With r2SCAN+rVV10, we obtain for rhombohedral KNa(BH4)2 (space group R-3m) an atomic volume of 10.2 A^3/atom.

With MACE-MPA-0 (machine-learned potential), we obtain for rutile PtO2 (space group P42/mnm) an atomic volume of 11.3 A^3/atom.

Calculations on cubic Li4IBr3 (space group Pm-3m) with DFT-LDA yield an atomic volume of 20.3 A^3/atom.

With rev-vdW-DF2, we obtain for L21 ScPd2Ga an atomic volume of 16.1 A^3/atom. Experiment gives ScPd2Ga (Fm-3m) a volume of 15.97 Å³/atom (diffraction).

Calculations on cubic MgCoRuSb (space group F-43m) with r2SCAN meta-GGA yield an atomic volume of 14.8 A^3/atom.

Calculations on TlAlF4 (space group P4/mmm) with r2SCAN meta-GGA yield an atomic volume of 14.0 A^3/atom. When it is measured, the volume is 13.87 Å³/atom (diffraction).

With r2SCAN+D4, we obtain for NbOCl3 (space group P-421m) an atomic volume of 23.5 A^3/atom. As measured, it has a volume of 23.43 Å³/atom (diffraction).

Calculations on rutile OsO2 with DFT (PBE) yield an atomic volume of 10.9 A^3/atom. When it is measured, the volume is 10.75 Å³/atom (diffraction).

With r2SCAN meta-GGA, we obtain for cubic Ra2AcPaO6 (space group Fm-3m) an atomic volume of 19.7 A^3/atom.

Calculations on hexagonal LiBaSb (space group P-62m) with HSEsol yield an atomic volume of 31.2 A^3/atom. As measured, LiBaSb (P63/mmc) has a volume of 31.22 Å³/atom (293 K, diffraction).

Calculations on Sr2NbMoO6 (space group P-1) with r2SCAN meta-GGA yield an atomic volume of 13.0 A^3/atom.

With r2SCAN+U, we obtain for NiMn2(BO3)2 (space group Pnnm) an atomic volume of 10.1 A^3/atom.

Calculations on cubic BN (space group F-43m) (at 16 GPa) with r2SCAN meta-GGA yield an atomic volume of 5.7 A^3/atom. Measurements on BN (F-43m) at ambient pressure find a volume of 5.91 Å³/atom (diffraction).

With PET-OMAD-S (machine-learned potential), we obtain for cubic MgNiAs (space group F-43m) an atomic volume of 15.7 A^3/atom.

Calculations on tetragonal Ti3Nb3HgIn (space group P4mm) with r2SCAN meta-GGA yield an atomic volume of 18.3 A^3/atom.

Calculations on silver subfluoride (Ag2F) (space group P-3m1) with MACE-MPA-0 (machine-learned potential) yield an atomic volume of 15.4 A^3/atom. In experiments on it, the volume is 14.56 Å³/atom (diffraction).

With DFT-LDA, we obtain for rhombohedral Mo2TeSSe2 (space group R3m) (1/1 superlattice) an atomic volume of 20.1 A^3/atom.

With DFT (PBE), we obtain for cubic Ti2OsPd (space group Pm-3m) an atomic volume of 15.3 A^3/atom.

With PET-OMAD-S (machine-learned potential), we obtain for fergusonite LaNbO4 (space group C2/c) an atomic volume of 14.0 A^3/atom. When it is measured, the volume is 13.95 Å³/atom (diffraction).

With r2SCAN meta-GGA, we obtain for triclinic YAl2AsSe6 (space group P1) an atomic volume of 27.4 A^3/atom.

With DFT (PBEsol), we obtain for trigonal CdZnS2 (space group P3m1) ([0001] axis strained uniaxially by -1%) an atomic volume of 21.7 A^3/atom.

Calculations on defect chalcopyrite CdAl2Te4 (space group I-4) with r2SCAN+rVV10 yield an atomic volume of 32.3 A^3/atom.

With vdW-DF-cx, we obtain for triclinic ZrSnGe2O8 (space group P-1) an atomic volume of 10.3 A^3/atom.

Calculations on cubic KSr3GeCl3 (space group I4132) with HSEsol yield an atomic volume of 30.9 A^3/atom.